Computed values

B3LYP gives BeZn2S3 [P3m1] (+3% biaxial strain in the (10-10) plane, other dimensions held) a calculated band gap of 4.06 eV.

HSE06 predicts that CuSO₄ [#216] has a calculated band gap of 0.00 eV.

HSE06 gives perovskite TaKO₃ a calculated band gap of 3.58 eV. When TaKO3 (Pm-3m) is measured, the band gap is 3.62 eV (perovskite, cubic, 286 K, second of two analyses, Faraday effect).

HSE06 predicts that NbInPb₂O₆ [#38] has a calculated band gap of 4.02 eV.

PBEsol gives fluorite-type PbF₂ a calculated band gap of 4.30 eV. Experiment gives it a band gap of 5.0 eV (cubic).

WC predicts that GaFe₂N₃ [#44] ((100)-plane biaxial strain: +2.4%) has a calculated band gap of 0.00 eV.

r2SCAN gives Ir₄Zr₃HfSb₄ [#215] a calculated band gap of 1.63 eV.

PBEsol gives L10 PdFe [#123] (antiferromagnetic order between adjacent (001) planes) a calculated band gap of 0.00 eV.

HSE06 gives BiAgS₂ [#227] a calculated band gap of 1.44 eV. Experimentally, BiAgS2 (alloy, Fm-3m) has a band gap of 0.98 eV (295 K, UV-Vis-NIR absorption).

HSE06 predicts that MgNaSb [#62] has a calculated band gap of 1.75 eV.

HSE06 predicts that GaScN₂ [#156] ((0001)-plane biaxial strain: -3%) has a calculated band gap of 3.76 eV.

HSE06 gives Na₃K₅S₄ [#215] a calculated band gap of 3.30 eV.